Simulation summary

Within r²SCAN+rVV10, NaMg2InSe4 (I-42m, tetragonal) is found to have a mean electron mass of 0.25 m_e.
Within r²SCAN+SOC, C10H2Cl4F3NO2 (P-1, triclinic) is found to have a valence spin splitting of 0.00 meV, a valence spin splitting coefficient α of 0.00 eV Å, a conduction spin splitting of 0.00 meV and a conduction spin splitting coefficient α of 0.00 eV Å.
Within DFT-PBEsol, HfGeS (P4/nmm, tetragonal) is found to have a density of 9.300 g/cm³, a mean distance to the nearest neighbour of 2.622 Å, a lattice constant a of 3.584 Å, a lattice constant c of 7.874 Å and a mean distance from the S site to its 5 nearest neighbours of 2.674 Å. As measured, it has a density of 9.09 g/cm³ (tetragonal, X-ray density) and a = 3.61, c = 7.94 Å.
WCuAl2 (Cmmm) was studied in DFT-r2SCAN, where its plasma frequency equals 5.84 eV, its rms Fermi velocity equals 7.20 ×10⁵ m/s, its resistivity times mean free path equals 10.9 ×10⁻¹⁶ Ω m², its lowest plasma frequency equals 5.58 eV, its highest plasma frequency equals 6.19 eV and its resistivity times mean free path along best axis equals 9.59 ×10⁻¹⁶ Ω m².
The Ni 2p core level of Pt2Mo-type VNi2 (Immm) (reference: NiAl, in space group 221) was studied in DFT-r2SCAN, where its binding energy from the Fermi level equals 852.57 eV, its binding energy shift equals -0.23 eV, its initial state part of the shift equals 0.06 eV and its screening part of the shift equals -0.29 eV.
Pbam Pb3O4(110) on Fm-3m SrF2(111) was studied in r²SCAN+rVV10, where its work of separation equals 0.282 J/m², its shortest distance across equals 2.66 Å and its interface dipole equals 0.187 eV.
TlBaSrCa2Cu3O9 (Pm, monoclinic) was studied in DFT-r2SCAN, where its states at Fermi level with spin-orbit coupling equals 0.16 per eV per atom.
Holes in orthorhombic BaNb2O6 (C2221, orthorhombic) was studied in HSE06+SOC (remark: The holes are so heavy that they may hop rather than move in bands, which the calculation assumes), where its highest power factor over relaxation time (300 K) equals 7.3 ×10¹⁰ W/(m K² s), its highest power factor over relaxation time (600 K) equals 9.4 ×10¹⁰ W/(m K² s) and its highest power factor over relaxation time (900 K) equals 10 ×10¹⁰ W/(m K² s).
Cs2Pd3Se4 (Fmmm, orthorhombic) (at 300 K) was studied in r²SCAN+rVV10, where its lattice thermal conductivity equals 1.9 W/(m K), its isotopically pure lattice thermal conductivity equals 2.0 W/(m K), its lattice thermal conductivity in 100 nm grains equals 1.6 W/(m K), its lattice thermal diffusivity equals 1.4 mm²/s, its isochoric heat capacity equals 1.41 MJ/(m³ K) and its heat capacity weighted anharmonic linewidth percent of frequency equals 1.2.
Within DFT-r2SCAN, K3Sr2RuO6 (C2/m, monoclinic) is found to have an energy of formation of -2.00 eV/atom.
Within DFT-PBEsol, Ti10ON (P-1, triclinic) (+2% uniaxial strain along [001]) is found to have a calculated band gap of 0.00 eV.
Within r²SCAN with HSE06 band edges, the point defect As_Si in Bi2Si2O7 (C2/m, monoclinic) (in the growth that favours it most) is found to have a formation energy with Fermi level at valence band top (charge +1) of -1.52 eV and a formation energy with Fermi level at valence band top (charge -1) of 2.77 eV.
monoclinic AlNbO4 (C2/m, monoclinic) (at 600 K) was studied in DFT-r2SCAN, where its median free path (heat carriers) equals 23 nm, its median speed (heat carriers) equals 3.7 km/s and its median lifetime (heat carriers) equals 5.1 ps.
Within DFT-r2SCAN, KPO3 (Pnma, orthorhombic) is found to have a gap slope with pressure of 129 meV/GPa, a calculated gap slope with log volume of -3.18 eV, a calculated least direct gap slope with log volume of -3.18 eV and a hydrostatic bulk modulus of 24.6 GPa.
Within DFT-r2SCAN, YbRhIn5 (P4/mmm, tetragonal) is found to have a states at Fermi level with spin-orbit coupling of 0.51 per eV per atom.
ScNi2Ga (P63/mmc, hexagonal) was studied in DFT-r2SCAN, where its mean Bader charge (Sc) equals 1.59 e, its mean Bader charge (Ni) equals -0.78 e and its mean Bader charge (Ga) equals -0.03 e.